First-principles data

tetragonal TiTaWAg (P4mm, tetragonal) / DFT (r2SCAN) / electron-phonon resistivity at 300 K: 35.9 μΩ cm
tetragonal SrMg12 (I4/mmm, tetragonal) / DFT (r2SCAN) / electron-phonon resistivity at 300 K: 13.0 μΩ cm
trigonal HfZr3CN3 (P3m1, trigonal) / DFT (r2SCAN) / electron-phonon resistivity at 300 K: 26.2 μΩ cm
orthorhombic NbV2C (Cmcm, orthorhombic) / DFT (r2SCAN) / electron-phonon resistivity at 300 K: 16.0 μΩ cm
tetragonal Ca2RuNiGe2 (P-4m2, tetragonal) / DFT-PBEsol / electron-phonon resistivity at 300 K: 35.0 μΩ cm
orthorhombic Ir2AgZn4 (Cmmm, orthorhombic) / DFT-PBEsol / electron-phonon resistivity at 300 K: 5.7 μΩ cm
trigonal SrCaZn2Si2 (P-3m1, trigonal) / DFT-PBEsol (remark: doubtful) / electron-phonon resistivity at 300 K: 72.5 μΩ cm
trigonal CoNiCuAl3 (P3m1, trigonal) / DFT-PBEsol / electron-phonon resistivity at 300 K: 8.9 μΩ cm
HfTi2O (Cmmm) / DFT (r2SCAN) / electron-phonon resistivity at 300 K: 23.2 μΩ cm
ZrTiN2 (R-3m) / DFT (r2SCAN) / electron-phonon resistivity at 300 K: 20.0 μΩ cm
orthorhombic Mg2AlSi (Amm2, orthorhombic), constrained to the Mg2GaSi lattice / DFT (r2SCAN) / electron-phonon resistivity at 300 K: 12.5 μΩ cm
tetragonal TiNi3Zn2 (P4/mmm, tetragonal) / DFT (r2SCAN) / electron-phonon resistivity at 300 K: 15.4 μΩ cm
Hf2Nb2CN2 (Imm2) / DFT-PBEsol / electron-phonon resistivity at 300 K: 34.8 μΩ cm
Zr6RuSb2 (P-62m) / DFT (r2SCAN) / electron-phonon resistivity at 300 K: 130.0 μΩ cm
trigonal Ti3ZrC2As2 (P3m1, trigonal), constrained to the Ti3TaC2As2 lattice / DFT-PBEsol / electron-phonon resistivity at 300 K: 34.6 μΩ cm
tetragonal HfTi3Ir4GeSb3 (P-4m2, tetragonal) / DFT (r2SCAN) / electron-phonon resistivity at 300 K: 207.3 μΩ cm
antiperovskite Mn3PdN (Pm-3m) / DFT-PBEsol / electron-phonon resistivity at 300 K: 71.0 μΩ cm
trigonal Lu3Sb2S (P-3m1, trigonal) / DFT-PBEsol / electron-phonon resistivity at 300 K: 34.0 μΩ cm
orthorhombic ZrTaNb2N4 (Pmm2, orthorhombic) / DFT (r2SCAN) / electron-phonon resistivity at 300 K: 33.1 μΩ cm
tetragonal Hf2PdAu3 (P4mm, tetragonal) / DFT-PBEsol / electron-phonon resistivity at 300 K: 19.3 μΩ cm
rhombohedral CaScSe2 (R-3m, rhombohedral) / DFT-PBEsol / electron-phonon resistivity at 300 K: 28.2 μΩ cm
orthorhombic LaPdIn4 (Cmcm, orthorhombic) / DFT (r2SCAN) / electron-phonon resistivity at 300 K: 25.0 μΩ cm
NaCl-type scandium monosulfide / DFT (r2SCAN) / electron-phonon resistivity at 300 K: 33.0 μΩ cm; vs experiment: resistivity 20 μΩ cm (300 K)
orthorhombic CaAgZn2Al (Imm2, orthorhombic), constrained to the SrAgZn2Al lattice / DFT-PBEsol / electron-phonon resistivity at 300 K: 17.7 μΩ cm
Ru7B3 (P63mc) / DFT-PBEsol / electron-phonon resistivity at 300 K: 135.2 μΩ cm
Ru2AuAl3 (P4/mmm), on the lattice of Ru2CuAl3 / DFT (r2SCAN) / electron-phonon resistivity at 300 K: 5.2 μΩ cm
Cu3Sb (P63/mmc) / DFT-PBEsol / electron-phonon resistivity at 300 K: 17.1 μΩ cm
hexagonal PrPdCd (P-62m, hexagonal) / DFT (r2SCAN) / electron-phonon resistivity at 300 K: 51.0 μΩ cm
hexagonal EuAg5 (P6/mmm, hexagonal) / DFT-PBEsol / electron-phonon resistivity at 300 K: 9.8 μΩ cm
orthorhombic Ta3MoTc3 (Cmmm, orthorhombic) / DFT (r2SCAN) / electron-phonon resistivity at 300 K: 5.3 μΩ cm
tetragonal Nb3Ru4Cu (I4/mmm, tetragonal) / DFT (r2SCAN) / electron-phonon resistivity at 300 K: 30.0 μΩ cm
trigonal Hf2ZrTaN4 (P3m1, trigonal) / DFT-PBEsol / electron-phonon resistivity at 300 K: 26.3 μΩ cm